Calculated properties

In6S7 (space group P21/m, no. 11), -1.5% biaxial strain in the (010) plane by r2SCAN -> calculated minimum vertical band gap 0.314 eV [measured: unstrained In6S7 (P21/m): band gap = 0.64 eV (single crystal, electrical conductivity and Hall coefficient against temperature)]
InGa2P3 (space group I-4m2, no. 119), -2.4% biaxial strain in the (001) plane by PBEsol -> calculated minimum vertical band gap 1.237 eV